DFT results

cubic RaAu intermetallic (space group No. 225) by r²SCAN -> formation enthalpy -0.71 eV atom⁻¹
UN (space group R-3m) by r²SCAN -> rigidity modulus 92 GPa, elastic modulus (E) 237 GPa [observed: UN (Fm-3m): shear modulus 109 GPa (polycrystal, ultrasonic pulse-echo), Young's modulus 265 GPa]
calcite-type ScBO3 (space group R-3c), at 3 GPa by r²SCAN (remark: doubtful) -> hole effective mass (harmonic mean over directions) 1.725 m₀
rocksalt MgS by r2SCANh -> calculated VBM–CBM gap 4.07 eV
rhombohedral Li4Au2SnPb intermetallic (space group No. 160) by WC -> electronic density of states near the Fermi level (within about 0.2 eV) 0.259 states/eV per atom
hexagonal N4Si2W (space group No. 194) by PBE -> calculated density 6.13 g cm⁻³, E_coh 6.44 eV atom⁻¹
monoclinic RbAlTiO4 (rubidium aluminum titanium oxide) (space group No. 11) by r2SCAN+rVV10 -> calculated minimum direct band gap 3.37 eV
tetragonal Br4Cl2SeTl2 (space group No. 139) by r2SCAN+rVV10 -> electron effective mass for density of states calculations 1.09 m₀, electron effective mass in the lightest direction 0.37 m₀, heaviest principal electron mass 0.57 m₀, energy separation to the next conduction band at the CBM 1.34 eV, m*_DOS,h 5.23 m₀, hole effective mass in the lightest direction 1.22 m₀
orthorhombic Li7Ir2Pb intermetallic (space group No. 65) by r²SCAN -> magnetization M 0.00 μB/atom
orthorhombic KCu6Se6 (potassium copper selenide) (space group No. 69), wavelength: 633, thickness: 10 by r2SCAN, for the best-conducting or the mean polarisation -> first plasmon energy E_p (best-conducting or mean polarisation) 1.92 eV
tetragonal Y2CuO2 (yttrium copper oxide) (space group No. 139) by r2SCAN, from the optical spectrum -> plasma frequency of the Drude term 3.87 eV
rhombohedral Cs4Al3Cl13 (cesium aluminum chloride) (space group No. 146) by r2SCAN+rVV10 -> calculated density 2.52 g cm⁻³, ΔE vs. competing phases 76 meV/atom, E_coh 3.66 eV atom⁻¹